DFT results

formula	symmetry	system	experiment	functional	remark	result
LiBrO4	Cmcm, No. 63	-	-	rev-vdW-DF2	-	total magnetic moment per atom 0.00 Bohr magnetons per atom
Au3RhMg4	Im-3m, No. 229	-	-	LDA	-	V/N 16.0 Å³/atom
ZnBeSeTe	P3m1, No. 156	-	-	PBEsol	-	lowest zone-center optical phonon frequency (negative if imaginary) 58.32 1/cm; ε_∞ (isotropic average) 7.432; static refractive index n(0) averaged over directions 2.726
AgLiO2	P42/mmc, No. 131	-	-	r2SCAN	-	volumetric mass density 5.28 g/cm^3; E_hull (compound itself excluded from the hull) -8 meV per atom; cohesion energy 3.43 eV atom⁻¹
thallium indium disulfide-III	P63/mmc, No. 194	-	volume 23.63 Å³/atom (diffraction)	r2SCAN	-	V/N 24.2 Å³/atom
Zn2AgSr2P3	P63mc, No. 186	-	-	r2SCAN	-	V/N 21.9 Å³/atom
rocksalt table salt	Fm-3m, No. 225	at p = 6 GPa	NaCl (Fm-3m) at ambient pressure: volume 22.43 Å³/atom (298 K, diffraction)	PBEsol	-	V/N 18.7 Å³/atom
UPS	P4/nmm, No. 129	-	ordered moment 1.6 μB (ZrSiS type, for U), saturation moment per atom 0.3433 μB (single crystal, 20 K, vibrating-sample magnetometry)	PBEsol	the magnetic order is undecided	maximum atomic magnetic moment μ_max 1.63 Bohr magnetons; magnetization 0.43 T; spin polarization ratio at the Fermi energy (absolute value) 78 %; lowest energy among non-FM spin configurations, referenced to FM 2 meV per magnetic atom
MgBNi3	Pm-3m	on the lattice of MgCNi3	-	PBEsol	-	calculated energy band gap 0.00 eV
AlInYN3	I4mm, No. 107	-	-	PBE	-	calculated energy band gap 1.10 eV
MgAgAs	F-43m	-	-	PBE	-	volumetric mass density 5.40 g/cm^3; E_hull (compound itself excluded from the hull) 32 meV per atom; cohesion energy 2.65 eV atom⁻¹; electronic density of states at the Fermi level N(E_F) 0.01 per eV per atom
ordered Mg0.5Zn0.5O	R-3m, No. 166	+4.5% biaxial (0001) strain at constant perpendicular cell length	Mg0.5Zn0.5O (alloy, P63mc): band gap 4.5 eV (film)	LDA	-	calculated energy band gap 2.26 eV